Calculated properties

Within HSE06 hybrid DFT, Ca6SSe3Te2 in C2/m, no. 12 is found to have a calculated direct band gap of 2.673 eV and a m_h* (harmonic average over directions) of 0.402 m0. InS (indium monosulfide) in Pnnm, no. 58 ((001) in-plane biaxial strain of -1.6%) was studied in DFT-LDA (remark: doubtful: the result may owe much to the strain of another method's geometry), where its calculated direct band gap equals 1.502 eV. In experiments on unstrained InS (orthorhombic, Pnnm), the smallest direct gap is 2.58 eV (single crystal, 10 K, optical absorption). Within OFR2, ZrPbTe4 in Cmc2_1, no. 36 (at 1.5 GPa) (remark: doubtful: the gap is so narrow that the bands may be crossed or inverted) is found to have a calculated direct band gap of 0.196 eV. Within HSE06 hybrid DFT, Cs5K3S2Se2 in Cm, no. 8 (ε_[100] = -2.4%, uniaxial) is found to have a calculated direct band gap of 2.886 eV. Within TM, C6H8In2O4 in P-1, no. 2 is found to have a calculated direct band gap of 3.670 eV. TlGaSSe in C2/m (+3% uniaxial strain along [100]) was studied in rVV10, where its calculated direct band gap equals 0.434 eV. Within N12-SX, Ca2TeF2 in I4/mmm, no. 139 (with the lattice vectors of Sr2TeF2) is found to have a calculated direct band gap of 2.863 eV. Within DD-r²SCANH, AlGaS2Se in Cmc2_1, no. 36 is found to have a calculated direct band gap of 3.777 eV. Mg2Cd2SSe3 in P3m1, no. 156 was studied in HSE06 hybrid DFT, where its calculated direct band gap equals 2.288 eV. SrCd2P2 in P-3m1, no. 164 was studied in HSE06@PBE, where its calculated direct band gap equals 1.553 eV. When SrCd2P2 (P-3m1) is measured, the band gap is 1.29 eV (a direct gap, at 298 K, by photoluminescence, on a powder). beta-V2O5 in P21/m (+2% biaxial strain in the (001) plane) was studied in B3PW91, where its calculated direct band gap equals 3.407 eV. In the lab, unstrained V2O5 (Pmmn) shows a smallest direct gap of 2.3 eV (powder, diffuse reflectance). Within HSE06 hybrid DFT, ordered MgS0.25Se0.75 in Pm-3m, no. 221 (ε_[110] = -0.8%, uniaxial) is found to have a calculated direct band gap of 2.770 eV. The (1 1 0) facet of Ga2SnTe in I-42d, no. 122 (thickness t = 13.1 Å) was studied in HLE16, where its calculated direct band gap equals 0.785 eV. Within DFT-LDA, Hf3ZrO8 in I-42m (+1% biaxial strain in the (001) plane) is found to have a calculated direct band gap of 4.225 eV. BaSr2Tl3S3Cl3 in Cm (+2% biaxial strain in the (001) plane, other dimensions held) was studied in r²SCAN+SOC, where its calculated direct band gap equals 2.814 eV. GeSb2Te4 (GST124) in R3m, no. 160 (ε_[11-20] = +2.4%, uniaxial) was studied in mTASK, where its calculated direct band gap equals 0.200 eV.